DFT results

With HSE06 hybrid DFT, we obtain for SrGeAs₂ [C2/c] a calculated VBM–CBM gap of 1.10 eV.

Calculations on trigonal caesium antimony chloride [P321] (using the r2SCAN-rVV10 relaxed structure) with mTASK yield a calculated VBM–CBM gap of 3.12 eV. In the lab, Cs3Sb2Cl9 (P321) shows an optical gap of 2.86 eV (single crystal, 295 K, UV-vis absorption edge).

Calculations on La₆SbBiAs₄ [C2] with GGA-PBEsol yield a density of electronic states g(E) within roughly 0.4 eV on either side of the Fermi level of 0.226 states/eV per atom and a formation energy referenced to the C2/m phases of La₆SbBi₅ and La₆SbAs₅ of 16.18 meV per atom.

With r2SCAN+rVV10, we obtain for the 119Sn Mössbauer spectrum of KTl2Sn2Br7 [Imm2] a Sn IS vs. CaSnO₃ or SnO₂ of 3.77 mm/s, a Sn Mössbauer ΔEQ of 0.73 mm/s, a main component Vzz of the EFG tensor at Sn of -8.26 ×10²¹ V/m² and a Sn-site field-gradient asymmetry parameter of 0.63.

Calculations on strontium monouranate [R-3m] with HISS+SOC (remark: doubtful) yield a direction-averaged hole mass mh (harmonic mean) of 2.073 m₀.

Calculations on ZnMnO₂ [Pna2₁] with r2SCAN+U (remark: without LO-TO splitting) yield a highest optical phonon frequency at Γ of 533 1/cm.

Calculations on thallic bromide [Cccm] with r2SCAN meta-GGA yield an incompressibility of 10 GPa.

Calculations on Pb₇S₂Se₂Te₃ [R-3m] with MACE-MPA-0 (machine-learned potential) (remark: without LO-TO splitting) yield a highest optical phonon frequency at Γ of 227 1/cm.

With BEEF-vdW, we obtain for ScFeCo₂Sb₂ [Pmn2₁] (remark: doubtful: it includes the strain energy of another functional's geometry) a formation enthalpy of -0.28 eV per atom.

Calculations on a sheet of SnP2O6F2 [P-3] (2 layers) with HSEsol yield a surface ionization energy of 9.95 eV.

Calculations on CoFe₃ [R-3m] with GGA-PBEsol yield a calculated density of 8.573 g cm⁻³, a nearest-neighbor distance averaged over all atoms of 2.423 Å, a length of lattice vector a of 7.912 Å, a cell parameter along the c axis of 2.427 Å and an avg. NN distance at the Co site (8 neighbors) of 2.424 Å.

With HSE06 hybrid DFT, we obtain for CsCaZnF₆ [C2/m] a calculated smallest direct band-gap energy Eg,dir of 0.69 eV.